Computed values

r²SCAN predicts that Ba₄Pd₄In (P4₂/n) has an average volume per atom of 31.1 Å3/atom.
Experiment gives NdBO3 (P-1) a volume of 12.10 Å³/atom (293 K, diffraction). r²SCAN predicts that triclinic NdBO₃ has an average volume per atom of 12.2 Å3/atom.
r²SCAN gives Ca₂AuGe₂ (C2/m) a ΔEf of -0.77 eV atom⁻¹.
r²SCAN gives NiSbTe (P21/c) an electronic density of states N(EF) with SO coupling of 0.56 per eV per atom.
r²SCAN predicts that ZrNiBN (P4/nmm) has an interband contribution to ε2 at 3 eV of 9.3 and an interband contribution to ε2 at 5 eV of 8.2.
r²SCAN+rVV10 gives Y2CuInSe4 (Cmcm) a hole eff. mass (b direction) of 0.38 m₀, a hole eff. mass (a direction) of 0.53 m₀ and a hole eff. mass (c direction) of 1.4 m₀.
r²SCAN gives HfZrIn₂ (P4/mmm) a calculated band gap with SOC of 0.00 eV.
HSE06 predicts that Co₃GaAl₂ (P4/mmm) has an average volume per atom of 11.2 Å3/atom.
r²SCAN+U predicts that Cs2UCl4F2 (P-1) has a size of the spin moment per uranium atom with spin-orbit interaction included of 1.50 Bohr magnetons and a net spin magnetic moment including spin–orbit interaction of 1.89 μB per formula unit.
r²SCAN predicts that Li₃PdSc₃O₈ (R3̄m) has a modulus of the scandium nuclear quadrupole coupling e²Qq/h of 17.5 MHz and a Sc NQR frequency ν_NQR (highest line) of 3.70 MHz.
r²SCAN+rVV10 gives Ge₃S₅Se (Cm) an average volume per atom of 20.4 Å3/atom.
r²SCAN+rVV10 predicts that Cs₂TeO₃ (P321) has an E_hull of 0.0 meV/atom, a cohesive energy of 3.77 eV atom⁻¹, a calculated density of 4.76 g cm⁻³ and an energy of formation including the spin-orbit interaction of -1.658 eV atom⁻¹.
r²SCAN+rVV10 gives LaNbF₇ (P2₁/c) an average volume per atom of 12.3 Å3/atom.
r²SCAN with HSE06 band edges predicts that magnesium substituting for lithium (Mg_Li) in Li₄Ca(BO₃)₂ (Pnnm) (4g site at (0.17, 0.45, 0), under growth conditions most favorable to the defect) (remark: further charges may be stable) has an E_form at the VBM (q = +1) of -3.65 eV.
r²SCAN predicts that a neutral In vacancy in La2InTe (Cmcm) has a change in net magnetic moment per vacancy of 0.00 Bohr magnetons.
HSE06 predicts that MgGeSe₂ (R3̄m) has a calculated bandgap energy of 1.22 eV.
r²SCAN + spin-orbit coupling gives conduction electrons in Nowotny–Juza LiZnN a Seebeck coefficient α for a doping density of 1e+18/cm³ at 900 K of -399 μV K⁻¹, a Seebeck coefficient α for a doping density of 1e+19/cm³ at 900 K of -214 μV K⁻¹ and a Seebeck coefficient α for a doping density of 1e+20/cm³ at 900 K of -80 μV K⁻¹.
r²SCAN predicts that Li₃Sr₂IrO₆ (P1̄) has a site-averaged Ir spin moment (incl. induced contributions) of 2 Bohr magnetons.
r²SCAN+rVV10 predicts that Cs₃SI (Pnma) has an average Bader charge of Cs of 0.77 e, an average Bader charge of S of -1.48 e and an average Bader charge of I of -0.81 e.
HSE06 gives Cu₂CrS₄ (P4̄2m) (+2% biaxial (001) strain at constant perpendicular cell length) a calculated bandgap energy of 1.13 eV.
r²SCAN+rVV10 predicts that amorphous zinc aluminum indium oxide (Al/(Zn+Al+In) = 0.24, In/(Zn+Al+In) = 0.23) (remark: a learned potential made the glass; this method failed its lab check; its conductivities tend to be low) has an AF thermal conductivity at 600 K of 0.852 W m-1 K-1.
r²SCAN shifted to the HSE06 gap gives K₂CuPt₂O₆ (C2/m) a n∞ of 2.07, an ε∞ of 4.30, a real part of the complex refractive index at 589 nm of 2.13, a zero-frequency electronic birefringence Δn(0) of 0.294, a birefringence (λ = 589 nm) of 0.334 and an Abbe value of 26.
r²SCAN+rVV10 gives RbKCuCl₄ (P2₁/m) a Cu–Cl nearest-neighbor distance of 2.20 angstrom, a K–Cl nearest-neighbor distance of 3.08 angstrom and a Rb–Cl nearest-neighbor distance of 3.27 angstrom.
r²SCAN + spin-orbit coupling gives conduction electrons in Cd₂GeAs₄ (Pnma) (remark: The undoped crystal's own electrons and holes change the coefficient by 10 μV/K or more up to 10¹⁸ per cm³ at 600 K and up to 10¹⁹ at 900 K, and the second set's often at heavier doping and lower temperature too. Those values hang on the gap, and on giving electrons and holes the same relaxation time. r2SCAN usually makes a gap too narrow. HSE06 gives these bands a gap of 0.66 eV) a peak relaxation-time-normalized power factor at 300 K with S at least 100 μV K⁻¹ in absolute value of 4.9 ×10¹⁰ W/(m K² s).
r²SCAN+rVV10 predicts that Y₂InAs (Cmcm) has a shear modulus of elasticity of 36.6 GPa, a tensile modulus of 93.7 GPa, a lateral contraction ratio ν of 0.28, a calculated density of 5.82 g cm⁻³, a B of 70.5 GPa and a universal anisotropy of 1.9.
Stillinger-Weber (force field) predicts that the (010) surface of Cd4HgS4Se (Imm2) (8.3 Å film) has a surface formation energy of 0.83 J/m².
r²SCAN predicts that MgMnTiS₄ (Imma) (remark: the magnetic order is undecided) has a highest magnetic moment on any atom of 4.16 Bohr magnetons, a magnetization of 0.42 T, an absolute spin polarisation at the Fermi level of 100 % and a ferromagnetic stabilization energy relative to the lowest competing magnetic order of 2 meV per magnetic atom.
r²SCAN gives orthorhombic Sr₂Ge (constrained to the Sr₂Si lattice) an electron band mass of 0.25 m₀.
r²SCAN gives SrCu₅In (I4̄m2) a strontium electric field gradient (Vzz) of -3.43 ×10²¹ V/m², a Sr quadrupolar asymmetry parameter ηQ of 0.00, a modulus of the strontium nuclear quadrupole coupling e²Qq/h of 25.3 MHz, a Sr NQR frequency ν_NQR (highest line) of 4.21 MHz, an indium electric field gradient (Vzz) of -1.70 ×10²¹ V/m² and an In quadrupolar asymmetry parameter ηQ of 0.00.
r²SCAN predicts that BaAgScF₆ (P3̄1c) has a bulk modulus B0 of 50 GPa.
As measured, LaYO3 (Pnma) has a static permittivity of 29 (film, La2O3 and Y2O3 combined 1:1). r²SCAN predicts that orthorhombic LaYO₃ has a static relative permittivity of 39.7.
r²SCAN predicts that Cu₂Ge₂AsP₃ (C2) (evaluated at temperature T = 300 K) has a median mean free path (MFP) of heat-conducting phonons of 150 nm, a median phonon group velocity (heat-carrying modes) of 2.6 km/s and a κ-weighted median phonon relaxation time of 52 ps.